First-principles data

wurtzite ZnO in P6_3mc, hexagonal, substitutional indium on the zinc site adjacent to an interstitial hydrogen atom | HSE06 hybrid DFT | trap level Et − Ev (+2/0) 2.46 eV | trap depth Ec − Et (+2/0) 0.07 eV
Pb(111) on LiNbO3(11−20) (lithium niobate structure) | r2SCAN+rVV10 with HSE06 band edges | n-type Schottky barrier 0.75 eV
KCrV2O7 in P2/c | r2SCAN+U | shear modulus of elasticity 43 GPa | Young modulus 108 GPa
CoNi2Ga4 in I4/mmm, tetragonal | r2SCAN meta-GGA | real part of the dielectric function at 633 nm 0.69 | imaginary part of the dielectric constant at a wavelength of 633 nm 14
NiTi4(PO4)6 in R-3, rhombohedral, at 600 K | r2SCAN+U | 50% quantile of the κL-weighted phonon frequency distribution 69 1/cm | 90% quantile of the κL-weighted phonon frequency distribution 340 1/cm
cubic ThN(100) on top of tetragonal Cu2ZnGeSe4(001) | r2SCAN+rVV10 with HSE06 band edges (remark: this method failed a lab check: a barrier's change between two metals on one substrate) | n-type Schottky barrier 0.50 eV | p-type Schottky barrier 0.30 eV
SrGaSbO5 in C2/c, monoclinic, Mössbauer signal from 121Sb nuclei | r2SCAN meta-GGA | Sb Mössbauer shift δ (w.r.t. InSb) 8.65 mm/s | quadrupolar coupling constant at the Sb nucleus -1.00 mm/s | zz component of the Sb electric-field-gradient tensor in its principal axis system 2.29 ×10²¹ V/m² | EFG asymmetry parameter η at the Sb site 0.26
Tm2Zn17 in R-3m, rhombohedral | r2SCAN meta-GGA (remark: 4f moments left out) | total magnetic moment per atom 0.00 μB per atom
Ga2Al4O9(0001) in P-3c1, trigonal, outermost layer Al, subsurface 3 O and Al, from the bulk band edges | r2SCAN meta-GGA | conduction band minimum below the vacuum level 1.21 eV
Ta6PtAl(211) in Pm-3, cubic | r2SCAN meta-GGA | surface energy γ 2.55 J/m²
V2Au in C2/m, monoclinic | r2SCAN meta-GGA | DOS within ~0.2 eV of EF 0.941 states/eV per atom
SrCuScSe2S in Cmcm, orthorhombic | r2SCAN meta-GGA | Sr-projected mean phonon frequency 104 1/cm | Cu-projected mean phonon frequency 123 1/cm | Sc-projected mean phonon frequency 189 1/cm | Se-projected mean phonon frequency 140 1/cm | S-projected mean phonon frequency 247 1/cm
Ni3ZnN in Pm-3m | revTPSS | DOS within ~0.4 eV of EF 0.716 states/eV per atom
Cs3KF4 in R3m | HSE06 hybrid DFT | enthalpy of formation -2.71 eV/atom
RbTlCo2Br8 in P-1, triclinic | r2SCAN+U+rVV10 | energy above the ground-state hull 161 meV/atom | mass per unit volume 4.38 g/cm3 | ΔEf with SOC -0.705 eV/atom
LaAg2Cl5 in C2/c, monoclinic | r2SCAN+rVV10 shifted to the HSE06 gap | energy at which direct absorption first reaches 1 per micrometre 4.51 eV | calculated absorption threshold measured from the band-gap energy 0.32 eV | energy at which direct absorption first reaches 10 per micrometre 4.67 eV | direct optical absorption coefficient α at λ = 589 nm 0.00 per μm | η_max of an ideal 0.5 μm thick solar cell (direct transitions only) 0.0 %
BiCuP2Se6 in R-3, rhombohedral, negative charge carriers (e⁻) | r2SCAN with spin–orbit coupling (remark: The undoped crystal's own electrons and holes change the coefficient by 10 μV/K or more up to 10¹⁸ per cm³ at 900 K, and the second set's often at heavier doping and lower temperature too. Those values hang on the gap, and on giving electrons and holes the same relaxation time. r2SCAN usually makes a gap too narrow) | absolute Seebeck coefficient S(T = 900 K) at doping level N = 1e+18 cm⁻³ -632 uV/K | absolute Seebeck coefficient S(T = 900 K) at doping level N = 1e+19 cm⁻³ -452 uV/K | absolute Seebeck coefficient S(T = 900 K) at doping level N = 1e+20 cm⁻³ -261 uV/K | absolute Seebeck coefficient S(T = 900 K) at doping level N = 1e+21 cm⁻³ -82 uV/K
Cd2Hg2ZnSe5 in Cm, monoclinic, -0.75% biaxial strain in the (001) plane | DFT (PBEsol) | lowest optical phonon frequency at Γ (imaginary shown as negative) 21.72 1/cm
hexagonal Rb2MnF6 | r2SCAN+U | average volume per atom 16.1 Å³/atom; vs measured: volume 15.67 Å³/atom (diffraction)
Sc5Co4Si10 in P4/mbm, tetragonal | DFT (PBEsol) | electrical resistivity along the a axis at room temperature 160 μΩ-cm | electrical resistivity along the c axis at room temperature 34 μΩ-cm
ScRu4Sn6 in I-42m, tetragonal | r2SCAN meta-GGA | mean Bader charge on scandium atoms 1.61 e | mean Bader charge on ruthenium atoms -0.86 e | mean Bader charge on tin atoms 0.31 e
LaAlF6 in Fm-3m, cubic | PET-MAD-S 1.6 (machine-learned potential) | lowest optical phonon frequency at Γ (imaginary shown as negative) -49.33 1/cm
GaH2(BH4) in C2/c, monoclinic | r2SCAN+rVV10 | Ga 4s orbital occupancy per atom 1.0 | occupied Ga 4s band center relative to the valence band maximum -4.78 eV | Ga 4p orbital occupancy per atom 1.5 | occupied Ga 4p band center relative to the valence band maximum -1.87 eV | B 2p orbital occupancy per atom 2.7 | occupied B 2p band center relative to the valence band maximum -2.20 eV
L12 PtNi3, +2% biaxial strain in the (111) plane, other dimensions held | r2SCAN meta-GGA | total magnetic moment per atom 0.72 μB per atom; vs measured: unstrained PtNi3 (Cu3Au type, Pm-3m): saturation moment per atom 0.415 μB (0 K, ordered state)
half-Heusler HfCoSb | r2SCAN meta-GGA (remark: signs depend on the cell's orientation) | e14 coefficient -0.32 C/m²
TiNb5 in C2/m, monoclinic | DFT (PBEsol) | DOS within ~0.2 eV of EF 1.548 states/eV per atom | VRH shear modulus G 30.36 GPa | Hill-averaged Young's modulus 85.91 GPa | Poisson's ratio νH in the Hill approximation 0.415 | aggregate compressional wave velocity VP 5.058 km/s | aggregate shear-wave velocity VS 1.927 km/s
SrHfGe2O6 in F-43m, cubic | HSE06 hybrid DFT (remark: doubtful) | hole eff. mass (directional harmonic avg.) 1.268 m0
MgIn7 in Fm-3m, cubic | DFT (PBEsol) | enthalpy of formation -0.03 eV/atom
Ti2NiPdGa2 in P-6m2, hexagonal, at 12 GPa | MACE-MPA-0 (machine-learned potential) | average volume per atom 13.6 Å³/atom
Mg2ZrB4O10 in Pc, monoclinic | r2SCAN meta-GGA | total magnetic moment per atom 0.00 μB per atom
Ca3SeF3 in R-3, rhombohedral | r2SCAN meta-GGA | Se 4p orbital occupancy per atom 5.4 | occupied Se 4p band center relative to the valence band maximum -3.66 eV | F 2p orbital occupancy per atom 5.8 | occupied F 2p band center relative to the valence band maximum -7.51 eV
YRhB4 in Pbam, orthorhombic, neutral boron vacancy, site 4h at 0.11 0.55 0.5, B-rich | r2SCAN meta-GGA | ΔEf without atomic relaxation 1.54 eV | ΔM_tot 0.0 μB